Simulation summary

Formula; Space group; System; Theory; Remark; Result; experiment
NaV3O7; Pnma; -; r2SCAN meta-GGA; the magnetic order is undecided; net magnetization 0.18 μ_B/atom; -
PdCoO₂ delafossite; -; at 7.5 GPa; SevenNet-l3i5 (machine-learned potential); -; mean atomic volume 11.0 Å3/atom; -
BiMgGaS₄; Imma; -; r2SCAN meta-GGA; -; formation energy -0.85 eV/atom; -
TaPt₂; Cmcm; -1.5% uniaxial strain along [100]; DFT (PBEsol); -; mean atomic volume 15.8 Å3/atom; unstrained TaPt2 (Cmcm): volume = 15.90 Å³/atom (diffraction)
Cd₂PtBr₈; C2/m; -; r2SCAN+rVV10; -; CBM effective mass 6.40 m_e; -
LaMgRuIn₃; Pmma; -; r2SCAN meta-GGA; -; mean atomic volume 22.9 Å3/atom; -
CeCoSnH2; P63/mmc; -; r2SCAN meta-GGA; -; "V_zz at the Co nucleus 0.33 ×10²¹ V/m²; (V_xx − V_yy)/V_zz at the Co site 0.91; magnitude of the Co quadrupole coupling constant 3.37 MHz; highest pure quadrupole resonance frequency of cobalt 0.658 MHz; V_zz at the Sn nucleus 24.5 ×10²¹ V/m²; (V_xx − V_yy)/V_zz at the Sn site 0.01"; -
groatite (NaCaMn₂(HPO₄)₂(PO₄)); -; (010) slab, terminated by Na over a half layer of H₄O₄ and 2 O, from the bulk band edges; r2SCAN+U; -; surface electron affinity 1.40 eV; -
BaPb₅S₆; C2/m; -; r2SCAN+rVV10; -; "E above hull 6 meV/atom; atomization energy per atom 3.98 eV/atom; mass density 6.93 g/cc; E_form (SOC) -0.860 eV/atom"; -
LiSr2ReO6; I4/m; electrons; r2SCAN with spin–orbit coupling; -; "Seebeck coefficient (1e+18 cm⁻³ doping, 900 K) -766 uV/K; Seebeck coefficient (1e+19 cm⁻³ doping, 900 K) -568 uV/K; Seebeck coefficient (1e+20 cm⁻³ doping, 900 K) -370 uV/K; Seebeck coefficient (1e+21 cm⁻³ doping, 900 K) -182 uV/K"; -
glassy Si₄₁Sb₁₅Te₄₄ (at.%); -; -; r2SCAN with HSE06's shift; a learned potential made the glass; refractive index (1550 nm) 3.841; -
C₉H₈BrNO₂; P1̄; -; HSE06+D3; -; maximum first-shell H–neighbour separation r_max 1.093 Å; -
TiCu₂P₂; P6₃/mmc; -; r2SCAN meta-GGA; -; "mean Bader basin volume V_Bader of Ti 10.3 Å3; mean Bader basin volume V_Bader of Cu 12.0 Å3; mean Bader basin volume V_Bader of P 18.7 Å3"; -
AgGa₃As₂Se₂; C2; -; r2SCAN meta-GGA; -; "rigidity modulus 29 GPa; Young's modulus 76 GPa"; -
Sr2RhO3; Immm; -; r2SCAN meta-GGA; -; "elastic stiffness constant C44 67.5 GPa; elastic stiffness constant C55 50.3 GPa; elastic stiffness constant C66 45.7 GPa"; -
RhNi₃Al₄; P4/mmm; -; r2SCAN meta-GGA; -; formation energy -0.78 eV/atom; -